Calculated properties

Within r2SCAN, Y2PdN2 (I4/mmm) is found to have an energy above hull of 8 meV/atom, a cohesive energy of 5.94 eV/atom, a states at Fermi level of 0.011 per eV per atom, an unenhanced Sommerfeld coefficient of 0.15 mJ/(mol K²) and a density of 6.87 g/cm³. CaRuSb2 (P4/nmm) was studied in r2SCAN, where its energy above hull equals 73 meV/atom, its cohesive energy equals 3.96 eV/atom, its states at Fermi level equals 0.43 per eV per atom, its unenhanced Sommerfeld coefficient equals 4.04 mJ/(mol K²), its density equals 6.55 g/cm³ and its formation energy with spin-orbit coupling equals -0.590 eV/atom. Sr2Ir2Si (C2/c) was studied in r2SCAN, where its energy above hull equals 9 meV/atom, its cohesive energy equals 5.13 eV/atom, its states at Fermi level equals 0.29 per eV per atom, its unenhanced Sommerfeld coefficient equals 3.45 mJ/(mol K²), its density equals 8.76 g/cm³ and its formation energy with spin-orbit coupling equals -0.611 eV/atom. Au2Sb (Cmcm) was studied in r2SCAN, where its energy above hull equals 46 meV/atom, its cohesive energy equals 3.11 eV/atom, its states at Fermi level equals 0.39 per eV per atom, its unenhanced Sommerfeld coefficient equals 2.73 mJ/(mol K²), its density equals 12.96 g/cm³ and its formation energy with spin-orbit coupling equals 0.020 eV/atom. Within r2SCAN, Ba2MgAu6Al (R-3m) is found to have an energy above hull of 83 meV/atom, a cohesive energy of 3.63 eV/atom, a states at Fermi level of 0.40 per eV per atom, an unenhanced Sommerfeld coefficient of 9.5 mJ/(mol K²), a density of 9.97 g/cm³ and a formation energy with spin-orbit coupling of -0.636 eV/atom. TiMo (Pmmn) was studied in r2SCAN, where its energy above hull equals 30 meV/atom, its cohesive energy equals 5.25 eV/atom, its states at Fermi level equals 0.94 per eV per atom, its unenhanced Sommerfeld coefficient equals 4.42 mJ/(mol K²) and its density equals 7.42 g/cm³. Within r2SCAN+rVV10, Y4SnSbTe2 (P2/m) is found to have an energy above hull of 1 meV/atom, a cohesive energy of 5.01 eV/atom, a states at Fermi level of 0.25 per eV per atom, an unenhanced Sommerfeld coefficient of 4.72 mJ/(mol K²), a density of 5.98 g/cm³ and a formation energy with spin-orbit coupling of -1.423 eV/atom. La2YMg (P4mm) was studied in r2SCAN, where its energy above hull equals 16 meV/atom, its cohesive energy equals 3.48 eV/atom, its states at Fermi level equals 0.88 per eV per atom, its unenhanced Sommerfeld coefficient equals 8.28 mJ/(mol K²) and its density equals 4.84 g/cm³. Within r2SCAN, Fe4Rh (I4/m) is found to have an energy above hull of 7 meV/atom, a cohesive energy of 4.95 eV/atom, a states at Fermi level of 0.44 per eV per atom, an unenhanced Sommerfeld coefficient of 5.20 mJ/(mol K²) and a density of 8.75 g/cm³. Ca2MgRh2 (P4/mbm) was studied in r2SCAN, where its energy above hull equals 43 meV/atom, its cohesive energy equals 3.73 eV/atom, its states at Fermi level equals 0.31 per eV per atom, its unenhanced Sommerfeld coefficient equals 3.60 mJ/(mol K²) and its density equals 4.86 g/cm³. TiIrIn (C2/m) was studied in r2SCAN, where its energy above hull equals 79 meV/atom, its cohesive energy equals 5.32 eV/atom, its states at Fermi level equals 0.58 per eV per atom, its unenhanced Sommerfeld coefficient equals 4.14 mJ/(mol K²), its density equals 10.44 g/cm³ and its formation energy with spin-orbit coupling equals -0.579 eV/atom. TaV2Te6 (C2/m) was studied in r2SCAN+rVV10, where its energy above hull equals 62 meV/atom, its cohesive energy equals 4.14 eV/atom, its states at Fermi level equals 0.28 per eV per atom, its unenhanced Sommerfeld coefficient equals 6.03 mJ/(mol K²), its density equals 7.03 g/cm³ and its formation energy with spin-orbit coupling equals -0.444 eV/atom. Within r2SCAN, IrPd2Zn8 (Immm) is found to have an energy above hull of 26 meV/atom, a cohesive energy of 2.80 eV/atom, a states at Fermi level of 0.30 per eV per atom, an unenhanced Sommerfeld coefficient of 7.7 mJ/(mol K²), a density of 9.81 g/cm³ and a formation energy with spin-orbit coupling of -0.330 eV/atom. Within r2SCAN, La5Au2Sn (I4/mcm) is found to have an energy above hull of 14 meV/atom, a cohesive energy of 4.45 eV/atom, a states at Fermi level of 0.85 per eV per atom, an unenhanced Sommerfeld coefficient of 16.08 mJ/(mol K²), a density of 8.06 g/cm³ and a formation energy with spin-orbit coupling of -0.756 eV/atom. Within r2SCAN, CaCuGaGe2 (I-4m2) is found to have an energy above hull of 86 meV/atom, a cohesive energy of 3.64 eV/atom, a states at Fermi level of 0.21 per eV per atom, an unenhanced Sommerfeld coefficient of 2.50 mJ/(mol K²) and a density of 5.65 g/cm³. Within r2SCAN, La4Sc (I4/mmm) is found to have an energy above hull of 23 meV/atom, a cohesive energy of 3.93 eV/atom, a states at Fermi level of 1.14 per eV per atom, an unenhanced Sommerfeld coefficient of 13.40 mJ/(mol K²) and a density of 5.62 g/cm³. V7Ga3H2 (Cmmm) was studied in r2SCAN, where its energy above hull equals 0.0 meV/atom, its cohesive energy equals 4.12 eV/atom, its states at Fermi level equals 0.48 per eV per atom, its unenhanced Sommerfeld coefficient equals 13.7 mJ/(mol K²) and its density equals 6.80 g/cm³. Ti4Nb2C3S3 (C2/c) was studied in r2SCAN, where its energy above hull equals 0.0 meV/atom, its cohesive energy equals 6.56 eV/atom, its states at Fermi level equals 0.37 per eV per atom, its unenhanced Sommerfeld coefficient equals 10.6 mJ/(mol K²) and its density equals 5.46 g/cm³. Lu2CoGa8 (P4/mmm) was studied in r2SCAN, where its energy above hull equals 0.0 meV/atom, its cohesive energy equals 3.74 eV/atom, its states at Fermi level equals 0.35 per eV per atom, its unenhanced Sommerfeld coefficient equals 9.0 mJ/(mol K²) and its density equals 8.61 g/cm³. As measured, it has a Sommerfeld coefficient of 4 mJ/(mol K²) (from 1.8 to 10 K, from the heat capacity, on single crystals). Within r2SCAN, Zr6RuBi2 (P-62m) is found to have an energy above hull of 0.0 meV/atom, a cohesive energy of 5.45 eV/atom, a states at Fermi level of 0.90 per eV per atom, an unenhanced Sommerfeld coefficient of 19.17 mJ/(mol K²), a density of 8.71 g/cm³ and a formation energy with spin-orbit coupling of -0.426 eV/atom. La2Cu3Al (P6_3/mmc) was studied in r2SCAN, where its energy above hull equals 16 meV/atom, its cohesive energy equals 4.13 eV/atom, its states at Fermi level equals 0.41 per eV per atom, its unenhanced Sommerfeld coefficient equals 5.76 mJ/(mol K²) and its density equals 7.07 g/cm³. Within r2SCAN, AcNpN2F (P4/nmm) is found to have an energy above hull of 25 meV/atom, a cohesive energy of 5.99 eV/atom, a states at Fermi level of 0.13 per eV per atom, an unenhanced Sommerfeld coefficient of 1.50 mJ/(mol K²), a density of 10.49 g/cm³ and a formation energy with spin-orbit coupling of -2.325 eV/atom. Within r2SCAN+U, Ce3Pu2O9 (I-4m2) is found to have an energy above hull of 76 meV/atom, a states at Fermi level of 0.46 per eV per atom, an unenhanced Sommerfeld coefficient of 15.1 mJ/(mol K²), a density of 8.53 g/cm³ and a states at Fermi level with spin-orbit coupling of 0.51 per eV per atom. Within r2SCAN, La5Mg4Al4 (I4/m) is found to have an energy above hull of 76 meV/atom, a cohesive energy of 3.41 eV/atom, a states at Fermi level of 0.70 per eV per atom, an unenhanced Sommerfeld coefficient of 21.3 mJ/(mol K²) and a density of 4.12 g/cm³. Y2Ni2Ag (P4/mbm) was studied in r2SCAN, where its energy above hull equals 22 meV/atom, its cohesive energy equals 4.43 eV/atom, its states at Fermi level equals 0.69 per eV per atom, its unenhanced Sommerfeld coefficient equals 8.15 mJ/(mol K²) and its density equals 6.96 g/cm³. Within r2SCAN, RuIrGaGe (F-43m) is found to have an energy above hull of 82 meV/atom, a cohesive energy of 5.34 eV/atom, a states at Fermi level of 0.12 per eV per atom, an unenhanced Sommerfeld coefficient of 1.12 mJ/(mol K²), a density of 13.14 g/cm³ and a formation energy with spin-orbit coupling of -0.287 eV/atom. Within r2SCAN, ScCoNiB2 (I-4m2) is found to have an energy above hull of 0.0 meV/atom, a cohesive energy of 5.75 eV/atom, a states at Fermi level of 0.36 per eV per atom, an unenhanced Sommerfeld coefficient of 4.25 mJ/(mol K²) and a density of 6.09 g/cm³. BaCa5Zn4 (P4/mmm) was studied in r2SCAN, where its energy above hull equals 32 meV/atom, its cohesive energy equals 2.00 eV/atom, its states at Fermi level equals 0.71 per eV per atom, its unenhanced Sommerfeld coefficient equals 16.7 mJ/(mol K²) and its density equals 3.40 g/cm³. VFe2Pt (P4/mmm) was studied in r2SCAN, where its energy above hull equals 36 meV/atom, its cohesive energy equals 5.24 eV/atom, its states at Fermi level equals 0.61 per eV per atom, its unenhanced Sommerfeld coefficient equals 5.80 mJ/(mol K²), its density equals 11.3 g/cm³ and its formation energy with spin-orbit coupling equals -0.313 eV/atom. Within r2SCAN, Ta3V3B4 (Amm2) is found to have an energy above hull of 26 meV/atom, a cohesive energy of 7.05 eV/atom, a states at Fermi level of 0.30 per eV per atom, an unenhanced Sommerfeld coefficient of 7.0 mJ/(mol K²), a density of 10.95 g/cm³ and a formation energy with spin-orbit coupling of -0.788 eV/atom. Within r2SCAN, CaHfCu2 (P4/mmm) is found to have an energy above hull of 82 meV/atom, a cohesive energy of 4.13 eV/atom, a states at Fermi level of 0.63 per eV per atom, an unenhanced Sommerfeld coefficient of 5.92 mJ/(mol K²), a density of 7.48 g/cm³ and a formation energy with spin-orbit coupling of -0.071 eV/atom. Y4GaSeS2 (P2/m) was studied in r2SCAN, where its energy above hull equals 36 meV/atom, its cohesive energy equals 5.31 eV/atom, its states at Fermi level equals 0.38 per eV per atom, its unenhanced Sommerfeld coefficient equals 7.12 mJ/(mol K²) and its density equals 5.11 g/cm³.